DFT results

Be7LiOs2Si2 [P3m1] by r²SCAN → 300 K resistivity of 8-nm-wide square nanowires calculated with the r²SCAN functional 48.0 μΩ·cm
ZnMoO4·H2O [P-1], window: 700 1400 by GGA-PBEsol → Raman shift of the strongest line from 700 to 1400 cm⁻¹ 943 cm-1, scattering efficiency S of the strongest band at Raman shifts from 700 to 1400 cm⁻¹ 396.1 10⁻⁹ per cm and steradian, combined scattering efficiency of all Raman peaks from 700 to 1400 cm⁻¹ (longitudinal optical phonons omitted) 656.0 10⁻⁹ per cm and steradian, fraction of the full spectrum's integrated Raman intensity due to the strongest line from 700 to 1400 cm⁻¹ 27 %, highest Γ-point phonon frequency without LO–TO splitting 3452 cm-1
AgIrMoW [Pmm2] by GGA-PBE → volume per atom 16 Å³/atom
Ti3NbN4 [P4/mmm] by GFN1-xTB (tight binding) → min. optical phonon freq. at Γ (imag. as negative) 119.5 cm-1
B2 PdZn [Pm-3m] by r²SCAN → calculated density 10.25 g cm⁻³, cohesion energy 3.37 eV atom⁻¹, density of states at the Fermi level 0.39 per eV per atom
BaMnRuH6 [Fdd2] by r²SCAN → calculated density 4.61 g cm⁻³, E_compound − E_competing phases 20 meV/atom, cohesion energy 3.19 eV atom⁻¹
MoNNb [P4/nmm] by GGA-PBEsol → Allen–Dynes logarithmic average frequency 25.7 meV, clean-limit London penetration depth 42 nm, clean-limit coherence length 1028 nm, superconducting gap anisotropy on the Fermi surface 266 %, λep⟨(ħω)²⟩ 453 meV²
pilsenite (Bi4Te3) [R-3m] by vdW-DF-cx → calculated density 8.57 g cm⁻³, density of states at the Fermi level 0.02 per eV per atom [measured: density = 8.45 g/cm³ (pilsenite)]
zincite (zinc oxide), -1% uniaxial strain along [0001] by GGA-PBEsol → energy difference ΔE with respect to the unstrained lattice 0.564 meV/atom, uniaxial stress (tension positive) -1.404 GPa
Cu2ILa2 [P-6m2] by r2SCAN+rVV10 → calculated density 6.52 g cm⁻³, E_compound − E_competing phases -52 meV/atom, cohesion energy 4.31 eV atom⁻¹, density of states at the Fermi level 0.63 per eV per atom
Th6Tl2C [Fm-3m] by r2SCAN+rVV10 → theoretical band-gap energy 0.0 eV
CdI2-type vanadium(II) chloride by r2SCAN+U+rVV10 → ΔHf -1.6 eV atom⁻¹ [measured: formation enthalpy = -462 kJ/mol, or -1.6 eV/atom]
cubic zinc indium sulfide, on the lattice of CdIn2S4 by HSE06@PBE → theoretical minimum vertical band gap 1.934 eV [measured: unstrained ZnIn2S4 (hexagonal, P63mc): band gap = 2.4 eV (powder, UV-vis diffuse reflectance)]
zinc-blende ZnS [F-43m] by LDA (remark: without LO-TO splitting) → highest-frequency Γ mode without LO–TO splitting 292 cm-1 [measured: highest zone-centre phonon = 277 cm⁻¹ (Raman scattering at room temperature)]
GaHSiSr [P3m1] by GGA-PBE → electron effective mass 0.27 m₀
rock-salt CaS [Fm-3m] by PBE+D3 → theoretical minimum vertical band gap 3.148 eV [measured: smallest direct gap = 5.34 eV (NaCl type, single crystal, 2 K, direct gap at X point)]